composition, source, volume of the conventional unit cell [Å³]
"C6H4ClN (P21/c, Z = 4, 100 K, diffraction)", lab-measured, 522.1
"CsDy2Ag3Te5 (Cmcm, 44 atoms per cell, 293 K, diffraction)", lab-measured, 1361
"Ce2Cu2In (P4/mbm, Z = 2, polycrystal, X-ray powder diffraction)", lab-measured, 234.9
"BaLiAlF6 (P21/c, Z = 4, 296 K, diffraction)", lab-measured, 462.4
"Hf4Ni4Si7 (Co4Zr4Ge7 type, I4/mmm, Z = 4)", lab-measured, 843.1
"DyH3O3 (P63/m, Z = 2, diffraction)", lab-measured, 122.4
"Lu2WO6 (P2/c, Z = 4, 300 K, diffraction)", lab-measured, 430.5
"YbSn3 (Pm-3m, 4 atoms per cell, diffraction)", lab-measured, 102.7